Task: estimate the TM result for Ni2Cu2Al3 in I4mm (biaxially strained by +2.4% in the (001) plane).
Answer: density of states within about 0.2 eV of the Fermi energy 0.342 states/eV per atom

Task: estimate the DFT-LDA result for Ti2S3Te in P3m1.
Answer: density of states within about 0.2 eV of the Fermi energy 0.450 states/eV per atom

Q: What does DFT (PBEsol) give for Lu2CuO4 in I4/mmm (on the lattice of La2CuO4)?
A: The density of states within about 0.2 eV of the Fermi energy is 0.107 states/eV per atom.

Q: What does DFT-LDA give for BaCa4Mg in P4/mmm?
A: The density of states within about 0.2 eV of the Fermi energy is 1.423 states/eV per atom.

Task: estimate the WC result for BaNiCu2 in R-3m.
Answer: density of states within about 0.2 eV of the Fermi energy 0.558 states/eV per atom and mean Fermi velocity ⟨v_F⟩ 4.518 10⁵ m/s

Q: What does DFT (PBEsol) give for Cr6ZnSi in P4/mmm (remark: doubtful)?
A: The density of states within about 0.2 eV of the Fermi energy is 0.883 states/eV per atom, the spin polarization near the Fermi level is -22.27 %, the Hill shear modulus is 78.24 GPa, the Young's modulus (Voigt–Reuss–Hill average) is 198.3 GPa, the C11 is 262.3 GPa and the C12 is 44.96 GPa.

Task: estimate the r2SCAN meta-GGA result for Co2FeSi in Fm-3m (under +3.6% shear between [001] and [110]).
Answer: density of states within about 0.2 eV of the Fermi energy 0.150 states/eV per atom, mean Fermi velocity ⟨v_F⟩ 10.17 10⁵ m/s, spin polarization near the Fermi level 79.77 % and maximum atom-resolved spin moment 3.179 Bohr magnetons
As measured, unstrained Co2FeSi (L2_1 full Heusler, Fm-3m) has an ordered moment of 2.6 μB (for Fe, 300 K, XMCD at L2).

Q: What does WC give for NbMoCr2N2 in P4mm (biaxially strained by -1.5% in the (001) plane)?
A: The density of states within about 0.2 eV of the Fermi energy is 0.411 states/eV per atom.